{"formula": "GaGeAsS", "sg": "P3m1", "xc": "r2SCAN+rVV10 and r2SCAN", "highest thickness-shear piezoelectric coupling K² [%]": 0.6, "maximum e_31,f of a clamped film [C m⁻²]": 0.23, "maximum piezoelectric energy-harvesting figure of merit (FOM) [GPa]": 0.58}
{"formula": "P₂Se₃", "sg": "P3̄m1", "xc": "MACE-MPA-0+D3(BJ) (machine-learned potential)", "elastic stiffness constant C44 [GPa]": 16.64, "VRH Poisson's ratio": 0.316}
{"formula": "Cd3ZnO4", "sg": "Pm", "xc": "PET-OMAD-S (machine-learned potential)", "lowest zone-center optical phonon frequency (negative if imaginary) [cm-1]": 42.85}
{"formula": "BiTeCl", "sg": "P3m1", "xc": "r2SCAN+rVV10", "calculated minimum direct band gap [eV]": 1.57, "calculated SOC-corrected band gap [eV]": 0.63, "experiment": "BiTeCl (P63mc): band gap = 0.77 eV (an absorption edge that doping may raise slightly, at 5 K, by infrared transmission, on thin flakes); BiTeCl (polar hexagonal layered, P63mc): band gap = 0.7 eV (optical spectroscopy)"}
{"formula": "MgZrMoO₆", "sg": "P4₂nm", "xc": "r²SCAN", "n(Zr 4d) per atom summed over filled states": 1.7, "Zr 4d-band center vs. VBM (occupied states) [eV]": -3.52, "n(Mo 4d) per atom summed over filled states": 3.3, "Mo 4d-band center vs. VBM (occupied states) [eV]": -4.68, "n(O 2p) per atom summed over filled states": 4.9, "O 2p-band center vs. VBM (occupied states) [eV]": -2.58}
{"formula": "C₂₄H₁₆Cl₂Cu₂N₂O₂", "sg": "P1̄", "xc": "r2SCAN+rVV10", "electron effective mass m_e* at 3° from a [m₀]": 3.7, "electron effective mass in a direction tilted 11 degrees from the perpendicular to the ab plane [m₀]": 6.8}
{"formula": "AcPt₃Zn₂", "sg": "P6/mmm", "xc": "r²SCAN", "Ac 6d PDOS at E_F (states/eV/Ac atom)": 0.48, "Ac 5f PDOS at E_F (states/eV/Ac atom)": 0.13, "Pt 5d PDOS at E_F (states/eV/Pt atom)": 0.16, "Zn 3d PDOS at E_F (states/eV/Zn atom)": 0.011}
{"formula": "CuBSe₂", "sg": "Pna2₁", "xc": "r²SCAN", "calculated energy gap [eV]": 1.9}
{"formula": "SrNi(PO₄)₂", "sg": "C2/m", "xc": "r2SCAN+U", "C11 [GPa]": 142, "C12 [GPa]": 52.6, "C13 [GPa]": 30.4, "C22 [GPa]": 260, "C23 [GPa]": 67.2, "C33 [GPa]": 139}
{"formula": "Nb₃Si₂", "sg": "P4/mbm", "case": "biaxial ε_∥ = -1.6%, (100) plane", "xc": "PBEsol", "density of states within about 0.2 eV of the Fermi energy [states/eV per atom]": 0.683, "energy difference ΔE with respect to the unstrained lattice [meV/atom]": 9.580, "⟨σ_∥⟩ (tension positive) [GPa]": -6.060}
{"formula": "TeSe₂", "sg": "P2₁", "xc": "r2SCAN+rVV10 and r2SCAN", "Fröhlich electron-phonon coupling parameter for holes": 0.459, "hole-polaron binding energy E_b [meV]": 7.2, "h⁺ polaron eff. mass [m₀]": 0.37, "effective LO phonon energy ħω_LO [meV]": 16}
{"formula": "Mg₂Zn₃Ga₄", "sg": "Fmmm", "xc": "r²SCAN", "ρλ product along the least favorable axis [×10⁻¹⁶ Ω m²]": 11.8}
{"formula": "RbCoPuCl6", "sg": "C2", "xc": "r2SCAN+U+rVV10", "magnetic moment per atom [μB/atom]": 0.2}
{"formula": "Sc₄Zn₃Ga", "sg": "R3̄m", "xc": "r2SCAN with the coupling to phonons", "r2SCAN Sommerfeld coefficient [mJ/(mol K²)]": 17.46}
{"formula": "Pt₇SnP₂", "sg": "I4/mmm", "xc": "r²SCAN", "plasma frequency ω_p [eV]": 3.33, "Fermi-surface rms average of v_F [×10⁵ m/s]": 5.62, "figure of merit ρ_0λ [×10⁻¹⁶ Ω m²]": 27.3, "ω_p,min [eV]": 3.15, "highest plasma frequency ω_p in any direction [eV]": 3.42, "product of resistivity and electron mean free path along the most favourable axis [×10⁻¹⁶ Ω m²]": 26.6}
{"formula": "Pd₃Fe", "sg": "P6₃/mmc", "xc": "PET-OMat-S (machine-learned potential)", "lowest zone-center optical phonon frequency (negative if imaginary) [cm-1]": 31.17}
{"formula": "Co₂FeAl", "sg": "I4/mmm", "xc": "MACE-MPA-0 (machine-learned potential)", "average volume per atom [Å^3/atom]": 12}
{"formula": "Ta2Cu", "sg": "I4/mcm", "xc": "r²SCAN", "average volume per atom [Å^3/atom]": 16}
{"formula": "CoGe₁₃Si₁₇P", "sg": "Pm", "xc": "r²SCAN", "Co 3d PDOS at E_F (states/eV/Co atom)": 0.53, "Ge 4s PDOS at E_F (states/eV/Ge atom)": 0.002, "Ge 4p PDOS at E_F (states/eV/Ge atom)": 0.013, "Si 3p PDOS at E_F (states/eV/Si atom)": 0.016, "P 3p PDOS at E_F (states/eV/P atom)": 0.25}
{"formula": "BaSr2Sb2", "sg": "P-3m1", "case": "holes", "xc": "r2SCAN + spin-orbit coupling", "remark": "The undoped crystal's own electrons and holes change the coefficient by 10 μV/K or more up to 10¹⁸ per cm³ at 900 K, and the second set's often at heavier doping and lower temperature too. Those values hang on the gap, and on giving electrons and holes the same relaxation time. r2SCAN usually makes a gap too narrow. HSE06 gives these bands a gap of 1.58 eV", "highest power factor normalised by the relaxation time at room temperature with a Seebeck coefficient of magnitude no less than 100 microvolts per K [×10¹⁰ W/(m K² s)]": 7.8}
{"formula": "OsGa₂", "sg": "Fddd", "case": "189Os Mössbauer effect", "xc": "r²SCAN", "isomer shift δ at the Os site referred to the iridium-189 source [mm/s]": 1.49}
{"formula": "Fr₂KInSb₂", "sg": "Ibam", "xc": "r2SCAN+rVV10", "EFG V_zz (In) [×10²¹ V/m²]": -0.50, "electric field gradient asymmetry η at the indium nucleus": 0.52, "absolute value of the nuclear quadrupole coupling constant of indium [MHz]": 9.25, "highest pure quadrupole resonance frequency of indium [MHz]": 1.51, "EFG V_zz (Sb) [×10²¹ V/m²]": -25.5, "electric field gradient asymmetry η at the antimony nucleus": 0.16}
{"formula": "CuAu₂InTe₄", "sg": "I4̄2m", "xc": "r2SCAN+rVV10", "λ at the reflectance dip [nm]": 660, "R_min at the reflectivity dip [%]": 15}
{"formula": "SrMgCoGa₂", "sg": "P4/mmm", "xc": "r²SCAN", "remark": "doubtful", "Debye temperature from elastic wave velocities [K]": 327.2}
{"formula": "SrNi₂Ge₂", "sg": "I4/mmm", "xc": "r²SCAN", "n(Ni 3d) per atom summed over filled states": 8.9, "Ni 3d-band center vs. E_F (occupied states) [eV]": -2.06, "n(Ge 4s) per atom summed over filled states": 1.6, "Ge 4s-band center vs. E_F (occupied states) [eV]": -8.92, "n(Ge 4p) per atom summed over filled states": 3.3, "Ge 4p-band center vs. E_F (occupied states) [eV]": -3.09}
{"formula": "Zn4STe3", "sg": "P3m1", "xc": "optB88-vdW", "lowest zone-center optical phonon frequency (negative if imaginary) [cm-1]": 59.98}
{"formula": "spinel MgRh₂O₄", "case": "hole transport", "xc": "HSE06 + spin-orbit coupling", "thermoelectric power at 600 K and a carrier density of 1e+18 cm⁻³ [μV/K]": 842, "thermoelectric power at 600 K and a carrier density of 1e+19 cm⁻³ [μV/K]": 644, "thermoelectric power at 600 K and a carrier density of 1e+20 cm⁻³ [μV/K]": 445, "thermoelectric power at 600 K and a carrier density of 1e+21 cm⁻³ [μV/K]": 250}
{"formula": "PrAgSn", "sg": "P63mc", "case": "holes", "xc": "r2SCAN + spin-orbit coupling", "remark": "The undoped crystal's own electrons and holes change the coefficient by 10 μV/K or more up to 10²⁰ per cm³ at 300 K, up to 10²⁰ at 600 K and up to 10²⁰ at 900 K, and the second set's often at heavier doping and lower temperature too. Those values, of which some even have their sign reversed, hang on the overlap, and on giving electrons and holes the same relaxation time. r2SCAN can close a real gap. In the DFT code and without spin-orbit coupling, HSE06 gives these bands no gap", "thermoelectric power at 600 K and a carrier density of 1e+18 cm⁻³ [μV/K]": -30, "thermoelectric power at 600 K and a carrier density of 1e+19 cm⁻³ [μV/K]": -30, "thermoelectric power at 600 K and a carrier density of 1e+20 cm⁻³ [μV/K]": -25, "thermoelectric power at 600 K and a carrier density of 1e+21 cm⁻³ [μV/K]": 35}
{"formula": "C₁₆H₄F₁₀N₄", "sg": "P1̄", "xc": "r2SCAN+rVV10 shifted to the HSE06 gap", "lowest photon energy with direct absorption coefficient α_dir ≥ 1 μm⁻¹ [eV]": 3.63, "calculated onset–gap separation (E_onset − E_gap) [eV]": 0.33, "lowest photon energy with direct absorption coefficient α_dir ≥ 10 μm⁻¹ [eV]": 3.98, "optical absorption coefficient for vertical transitions at a wavelength of 589 nm [per μm]": 0.00, "ideal solar cell efficiency for a 0.5 μm thick absorber with direct absorption only [%]": 0.8}
{"formula": "UMo4C4", "sg": "I4/m", "xc": "PBEsol", "ΔE_f [eV/atom]": -0.2}
{"formula": "amorphous La₁₈.₁₈Si₁₈.₁₈O₆₃.₆₄ (at.%)", "case": "Ni(Si)", "xc": "HSE06", "remark": "this method missed its lab check; a learned potential made the glass; often inside a band", "trap level σ over sites (vertical transition -2 → -3, energies from E_v) [eV]": 0.30}
{"formula": "MnPu₂N₂Te₂", "sg": "C2/m", "xc": "r²SCAN", "ρλ product along the least favorable axis [×10⁻¹⁶ Ω m²]": 335, "transport spin polarization P_t [%]": 100}